Values from experiment

[lab-measured] C10H9ClO2 (P-1, 44 atoms per cell, 296 K, diffraction): unit cell volume = 466 Å³
[lab-measured] Yb2Ge6Pd (Cmce, Z = 8, 293 K, diffraction): unit cell volume = 1420 Å³
[lab-measured] EuF2 (fluorite, Fm-3m, 12 atoms per cell, nearest to 1:2 stoichiometry obtained, may contain some trifluoride): unit cell volume = 199 Å³
[lab-measured] Ca2Al2SiO7 (gehlenite, P-421m, 24 atoms per cell): unit cell volume = 303 Å³